Computed values

Compound, Space group, Case, Functional, Remark, Result, observed
Heusler YPd₂Pb, -, -, r2SCAN meta-GGA, -, isochoric heat capacity (50 K) 60.4 J/(mol K); isochoric heat capacity (100 K) 85.6 J/(mol K); isochoric heat capacity (200 K) 95.6 J/(mol K); isochoric heat capacity (298 K) 98.0 J/(mol K); isochoric heat capacity (600 K) 99.2 J/(mol K); isochoric heat capacity (1000 K) 99.6 J/(mol K), -
VMn2Co5, I4/mmm, -, r2SCAN meta-GGA, -, energy above hull 39 meV/atom; cohesive energy 4.47 eV/atom; states at Fermi level 0.62 per eV per atom; unenhanced Sommerfeld coefficient 11.76 mJ/(mol K²); density 8.01 g/cm³, -
YbAgO₂, R-3m, -, r2SCAN meta-GGA, -, vibrational entropy (50 K) 18.0 J/(mol K); vibrational entropy (100 K) 42.8 J/(mol K); vibrational entropy (200 K) 82.8 J/(mol K); vibrational entropy (298 K) 113.6 J/(mol K); vibrational entropy (600 K) 176.8 J/(mol K); vibrational entropy (1000 K) 226.4 J/(mol K), -
glassy Ta₀.₈Al₀.₁₂Nb₀.₀₈O₂.₃₈, -, -, r2SCAN+rVV10, a learned potential made the glass, vibrational entropy at 300 K 2.36 k_B per atom; zero-point energy 73.9 meV/atom, -
Co₇Al, Fm-3m, "uniaxially strained by +1.5% along [001], zero transverse strain", PBEsol+DMFT, -, electronic heat capacity coefficient γ 88.16 mJ/(mol K²), -
FePd2Zn, P4/mmm, -, r2SCAN meta-GGA, -, energy above hull 26 meV/atom; cohesive energy 3.92 eV/atom; states at Fermi level 0.45 per eV per atom; unenhanced Sommerfeld coefficient 4.24 mJ/(mol K²); density 10.02 g/cm³, -
FeSi-type PtAl, -, -, r2SCAN meta-GGA, -, energy above hull 0.0 meV/atom; cohesive energy 5.75 eV/atom; states at Fermi level 0.14 per eV per atom; unenhanced Sommerfeld coefficient 0.68 mJ/(mol K²); density 12.7 g/cm³; formation energy with spin-orbit coupling -1.079 eV/atom, "Sommerfeld coefficient = 0.86 mJ/(mol K²) (roughly, at low temperatures, from the heat capacity, on a single crystal), density = 12.8 g/cm³ (X-ray), formation enthalpy = -199.9 kJ/mol (quoted from the de Boer and Pretorius compilations)"
glassy Si₀.₅₂Y₀.₂₉K₀.₁₃Ca₀.₀₆O₁.₆, -, -, r2SCAN+rVV10, a learned potential made the glass, vibrational entropy at 300 K 2.19 k_B per atom; zero-point energy 84.1 meV/atom, -
Ba6TeSe2S3, C2/m, -, r2SCAN+rVV10, -, vibrational entropy (50 K) 83 J/(mol K); vibrational entropy (100 K) 218 J/(mol K); vibrational entropy (200 K) 402 J/(mol K); vibrational entropy (298 K) 516 J/(mol K); vibrational entropy (600 K) 722 J/(mol K); vibrational entropy (1000 K) 875 J/(mol K), -
SrMgIn₂Al, I-4m2, -, r2SCAN meta-GGA, -, energy above hull 9 meV/atom; cohesive energy 2.75 eV/atom; states at Fermi level 0.23 per eV per atom; unenhanced Sommerfeld coefficient 2.65 mJ/(mol K²); density 4.66 g/cm³, -
glassy Se₀.₆₂As₀.₂₂Si₀.₁₆, -, -, r2SCAN+rVV10, a learned potential made the glass, vibrational entropy at 300 K 4.59 k_B per atom; zero-point energy 32.9 meV/atom, -
TiW, Pbcm, -, r2SCAN meta-GGA, -, energy above hull 73 meV/atom; cohesive energy 6.31 eV/atom; states at Fermi level 1.25 per eV per atom; unenhanced Sommerfeld coefficient 5.88 mJ/(mol K²); density 11.89 g/cm³; formation energy with spin-orbit coupling 0.028 eV/atom, -
beta-Ga₂O₃, -, -, r2SCAN meta-GGA, -, vibrational entropy (50 K) 3.5 J/(mol K); vibrational entropy (100 K) 17.5 J/(mol K); vibrational entropy (200 K) 53.0 J/(mol K); vibrational entropy (298 K) 85.0 J/(mol K); vibrational entropy (600 K) 158.0 J/(mol K); vibrational entropy (1000 K) 218.0 J/(mol K), standard entropy = 84.97 J/(mol K) (298 K)
Fe₂Se₃, C2/m, -, r2SCAN meta-GGA, -, energy above hull 97 meV/atom; cohesive energy 3.67 eV/atom; states at Fermi level 0.21 per eV per atom; unenhanced Sommerfeld coefficient 2.50 mJ/(mol K²); density 5.87 g/cm³, -
Mg₇Zr, P-6m2, -, r2SCAN meta-GGA, -, energy above hull 66 meV/atom; cohesive energy 2.15 eV/atom; states at Fermi level 0.57 per eV per atom; unenhanced Sommerfeld coefficient 10.72 mJ/(mol K²); density 2.41 g/cm³, -
MgCoSb, R-3m, -, r2SCAN meta-GGA, -, energy above hull 165 meV/atom; cohesive energy 3.14 eV/atom; states at Fermi level 0.47 per eV per atom; unenhanced Sommerfeld coefficient 3.33 mJ/(mol K²); density 6.30 g/cm³; formation energy with spin-orbit coupling -0.142 eV/atom, -